crystal & symmetry & theory & result & measured \\
\hline
LaCeN$_2$ & R$\bar{3}$m, no. 166 & r²SCAN & energy above the convex hull 0.0 meV atom⁻¹; cohesive energy 5.99 eV atom⁻¹; N(E$_F$) 0.57 per eV per atom; band-structure Sommerfeld coefficient γ$_{band}$ 5.36 mJ/(mol K²); D$_{calc}$ 7.35 g/cm3 & - \\
RbPdH$_3$ & P6$_3$/mmc, no. 194 & r²SCAN & energy above the convex hull 36 meV atom⁻¹; cohesive energy 2.61 eV atom⁻¹; N(E$_F$) 0.09 per eV per atom; band-structure Sommerfeld coefficient γ$_{band}$ 1.05 mJ/(mol K²); D$_{calc}$ 3.99 g/cm3 & - \\
ZrFeSi & P4/nmm, no. 129 & r²SCAN & energy above the convex hull 5 meV atom⁻¹; cohesive energy 5.71 eV atom⁻¹; N(E$_F$) 0.47 per eV per atom; band-structure Sommerfeld coefficient γ$_{band}$ 3.30 mJ/(mol K²); D$_{calc}$ 6.20 g/cm3 & - \\
GaBi & P21/m & r²SCAN+rVV10 & energy above the convex hull 126 meV atom⁻¹; cohesive energy 2.66 eV atom⁻¹; N(E$_F$) 0.42 per eV per atom; band-structure Sommerfeld coefficient γ$_{band}$ 1.96 mJ/(mol K²); D$_{calc}$ 8.89 g/cm3; ΔE$_f$ with SOC 0.124 eV atom⁻¹ & - \\
Sc$_4$Sb$_2$TeSe & P2/m, no. 10 & r²SCAN & energy above the convex hull 52 meV atom⁻¹; cohesive energy 4.58 eV atom⁻¹; N(E$_F$) 0.50 per eV per atom; band-structure Sommerfeld coefficient γ$_{band}$ 9.44 mJ/(mol K²); D$_{calc}$ 5.40 g/cm3; ΔE$_f$ with SOC -1.327 eV atom⁻¹ & - \\
Ba$_3$Tm$_2$OsO$_9$ & P$\bar{3}$m1, no. 164 & r²SCAN & energy above the convex hull 0.0 meV atom⁻¹; N(E$_F$) 0.38 per eV per atom; band-structure Sommerfeld coefficient γ$_{band}$ 13.3 mJ/(mol K²); D$_{calc}$ 8.03 g/cm3; M$_{tot}$ (excl. 4f) 2 μB per formula unit; ΔE$_f$ with SOC -2.966 eV atom⁻¹ & - \\
Ag3Ga5 & Pmm2 & r²SCAN & energy above the convex hull 97 meV atom⁻¹; cohesive energy 2.76 eV atom⁻¹; N(E$_F$) 0.31 per eV per atom; band-structure Sommerfeld coefficient γ$_{band}$ 5.92 mJ/(mol K²); D$_{calc}$ 8.06 g/cm3 & - \\
ScZr$_2$Au & Immm, no. 71 & r²SCAN & energy above the convex hull 110 meV atom⁻¹; cohesive energy 5.05 eV atom⁻¹; N(E$_F$) 0.63 per eV per atom; band-structure Sommerfeld coefficient γ$_{band}$ 5.96 mJ/(mol K²); D$_{calc}$ 8.38 g/cm3; ΔE$_f$ with SOC -0.369 eV atom⁻¹ & - \\
La$_2$RuAgC & P4/mmm, no. 123 & r²SCAN & energy above the convex hull 9 meV atom⁻¹; cohesive energy 5.24 eV atom⁻¹; N(E$_F$) 0.48 per eV per atom; band-structure Sommerfeld coefficient γ$_{band}$ 5.65 mJ/(mol K²); D$_{calc}$ 7.40 g/cm3 & - \\
MgNi$_4$In$_8$ & I4/mmm, no. 139 & r²SCAN & energy above the convex hull 143 meV atom⁻¹; cohesive energy 3.09 eV atom⁻¹; N(E$_F$) 0.43 per eV per atom; band-structure Sommerfeld coefficient γ$_{band}$ 13.3 mJ/(mol K²); D$_{calc}$ 8.14 g/cm3 & - \\
LaFeCo$_3$B & P6/mmm, no. 191 & r²SCAN & energy above the convex hull 138 meV atom⁻¹; cohesive energy 4.96 eV atom⁻¹; N(E$_F$) 0.74 per eV per atom; band-structure Sommerfeld coefficient γ$_{band}$ 10.44 mJ/(mol K²); D$_{calc}$ 8.09 g/cm3 & - \\
V$_4$MoSb$_4$ & I4/m, no. 87 & r²SCAN & energy above the convex hull 60 meV atom⁻¹; cohesive energy 4.02 eV atom⁻¹; N(E$_F$) 0.87 per eV per atom; band-structure Sommerfeld coefficient γ$_{band}$ 18.45 mJ/(mol K²); D$_{calc}$ 7.42 g/cm3; ΔE$_f$ with SOC -0.183 eV atom⁻¹ & - \\
ZrFeRh$_4$Zn$_2$ & P4/mmm, no. 123 & r²SCAN & energy above the convex hull 0.0 meV atom⁻¹; cohesive energy 5.01 eV atom⁻¹; N(E$_F$) 0.17 per eV per atom; band-structure Sommerfeld coefficient γ$_{band}$ 3.12 mJ/(mol K²); D$_{calc}$ 10.03 g/cm3 & - \\
Ba2Mg16Al & R3m & r²SCAN & energy above the convex hull 14 meV atom⁻¹; cohesive energy 1.91 eV atom⁻¹; N(E$_F$) 0.47 per eV per atom; band-structure Sommerfeld coefficient γ$_{band}$ 20.9 mJ/(mol K²); D$_{calc}$ 2.31 g/cm3 & - \\
AgBiMgTe3 & P21/m & r²SCAN+rVV10 & energy above the convex hull 96 meV atom⁻¹; cohesive energy 2.89 eV atom⁻¹; N(E$_F$) 0.011 per eV per atom; band-structure Sommerfeld coefficient γ$_{band}$ 0.18 mJ/(mol K²); D$_{calc}$ 6.82 g/cm3; ΔE$_f$ with SOC -0.348 eV atom⁻¹ & - \\
Pa$_2$BeSi$_3$ & Pmm2, no. 25 & r²SCAN & energy above the convex hull 4 meV atom⁻¹; cohesive energy 5.61 eV atom⁻¹; N(E$_F$) 0.80 per eV per atom; band-structure Sommerfeld coefficient γ$_{band}$ 11.34 mJ/(mol K²); D$_{calc}$ 8.63 g/cm3; ΔE$_f$ with SOC -0.547 eV atom⁻¹ & - \\
LaMg$_5$Rh$_2$ & Immm, no. 71 & r²SCAN & energy above the convex hull 16 meV atom⁻¹; cohesive energy 3.32 eV atom⁻¹; N(E$_F$) 0.46 per eV per atom; band-structure Sommerfeld coefficient γ$_{band}$ 8.64 mJ/(mol K²); D$_{calc}$ 4.57 g/cm3 & - \\
Sc$_2$Zr & C2/m, no. 12 & r²SCAN & energy above the convex hull 17 meV atom⁻¹; cohesive energy 4.57 eV atom⁻¹; N(E$_F$) 0.96 per eV per atom; band-structure Sommerfeld coefficient γ$_{band}$ 6.78 mJ/(mol K²); D$_{calc}$ 4.13 g/cm3 & - \\
Ti$_4$CuAg & P4/mmm, no. 123 & r²SCAN & energy above the convex hull 0.0 meV atom⁻¹; cohesive energy 4.33 eV atom⁻¹; N(E$_F$) 0.57 per eV per atom; band-structure Sommerfeld coefficient γ$_{band}$ 7.98 mJ/(mol K²); D$_{calc}$ 6.22 g/cm3 & - \\
Mg16RhAl12 & R3m & r²SCAN & energy above the convex hull 44 meV atom⁻¹; cohesive energy 2.68 eV atom⁻¹; N(E$_F$) 0.35 per eV per atom; band-structure Sommerfeld coefficient γ$_{band}$ 23.5 mJ/(mol K²); D$_{calc}$ 2.43 g/cm3 & - \\
cubic Laves phase UAl$_2$ & - & r²SCAN & energy above the convex hull 0.0 meV atom⁻¹; cohesive energy 4.49 eV atom⁻¹; N(E$_F$) 0.87 per eV per atom; band-structure Sommerfeld coefficient γ$_{band}$ 6.12 mJ/(mol K²); D$_{calc}$ 8.20 g/cm3; ΔE$_f$ with SOC -0.273 eV atom⁻¹ & Sommerfeld coefficient 141.9 mJ/(mol K²) (specific heat), density 8.1 g/cm³ (293 K), formation enthalpy -93.2 kJ/mol, or -0.322 eV per atom (at 293 K, by solution calorimetry) \\
La$_3$Zn$_2$In$_3$ & Immm, no. 71 & r²SCAN & energy above the convex hull 80 meV atom⁻¹; cohesive energy 3.28 eV atom⁻¹; N(E$_F$) 0.47 per eV per atom; band-structure Sommerfeld coefficient γ$_{band}$ 8.88 mJ/(mol K²); D$_{calc}$ 7.04 g/cm3 & - \\
Mg$_5$RhIr$_2$ & Pbam, no. 55 & r²SCAN & energy above the convex hull 53 meV atom⁻¹; cohesive energy 3.88 eV atom⁻¹; N(E$_F$) 0.23 per eV per atom; band-structure Sommerfeld coefficient γ$_{band}$ 4.32 mJ/(mol K²); D$_{calc}$ 8.00 g/cm3; ΔE$_f$ with SOC -0.329 eV atom⁻¹ & - \\
ZrZn2Ge2 & Cmcm & r²SCAN & energy above the convex hull 28 meV atom⁻¹; cohesive energy 3.63 eV atom⁻¹; N(E$_F$) 0.28 per eV per atom; band-structure Sommerfeld coefficient γ$_{band}$ 3.35 mJ/(mol K²); D$_{calc}$ 7.36 g/cm3 & - \\
PtIrSe$_4$ & P2/m, no. 10 & r²SCAN+rVV10 & energy above the convex hull 20 meV atom⁻¹; cohesive energy 4.50 eV atom⁻¹; N(E$_F$) 0.25 per eV per atom; band-structure Sommerfeld coefficient γ$_{band}$ 3.60 mJ/(mol K²); D$_{calc}$ 9.68 g/cm3; ΔE$_f$ with SOC -0.407 eV atom⁻¹ & - \\
LaAu$_2$Ga$_2$ & I4/mmm, no. 139 & r²SCAN & energy above the convex hull 32 meV atom⁻¹; cohesive energy 4.02 eV atom⁻¹; N(E$_F$) 0.42 per eV per atom; band-structure Sommerfeld coefficient γ$_{band}$ 4.95 mJ/(mol K²); D$_{calc}$ 10.58 g/cm3; ΔE$_f$ with SOC -0.759 eV atom⁻¹ & - \\
Zr$_5$Ni$_2$Rh & I4/mcm, no. 140 & r²SCAN & energy above the convex hull 44 meV atom⁻¹; cohesive energy 5.81 eV atom⁻¹; N(E$_F$) 1.19 per eV per atom; band-structure Sommerfeld coefficient γ$_{band}$ 22.40 mJ/(mol K²); D$_{calc}$ 7.55 g/cm3 & - \\
HfZrZnAl & I-4m2 & r²SCAN & energy above the convex hull 91 meV atom⁻¹; cohesive energy 4.61 eV atom⁻¹; N(E$_F$) 0.72 per eV per atom; band-structure Sommerfeld coefficient γ$_{band}$ 6.76 mJ/(mol K²); D$_{calc}$ 8.13 g/cm3; ΔE$_f$ with SOC -0.331 eV atom⁻¹ & - \\
Ca2Au3In & Imm2 & r²SCAN & energy above the convex hull 85 meV atom⁻¹; cohesive energy 3.49 eV atom⁻¹; N(E$_F$) 0.53 per eV per atom; band-structure Sommerfeld coefficient γ$_{band}$ 7.44 mJ/(mol K²); D$_{calc}$ 8.70 g/cm3; ΔE$_f$ with SOC -0.687 eV atom⁻¹ & - \\
Ca$_4$MgAg & F$\bar{4}$3m, no. 216 & r²SCAN & energy above the convex hull 0.0 meV atom⁻¹; cohesive energy 2.31 eV atom⁻¹; N(E$_F$) 0.93 per eV per atom; band-structure Sommerfeld coefficient γ$_{band}$ 13.08 mJ/(mol K²); D$_{calc}$ 2.41 g/cm3 & - \\
Ni6RhGe & C2/m & r²SCAN & energy above the convex hull 81 meV atom⁻¹; cohesive energy 4.73 eV atom⁻¹; N(E$_F$) 1.05 per eV per atom; band-structure Sommerfeld coefficient γ$_{band}$ 19.84 mJ/(mol K²); D$_{calc}$ 9.72 g/cm3 & - \\
Mg$_2$IrCu & P4/mmm, no. 123 & r²SCAN & energy above the convex hull 32 meV atom⁻¹; cohesive energy 3.87 eV atom⁻¹; N(E$_F$) 0.30 per eV per atom; band-structure Sommerfeld coefficient γ$_{band}$ 2.88 mJ/(mol K²); D$_{calc}$ 8.53 g/cm3; ΔE$_f$ with SOC -0.243 eV atom⁻¹ & - \\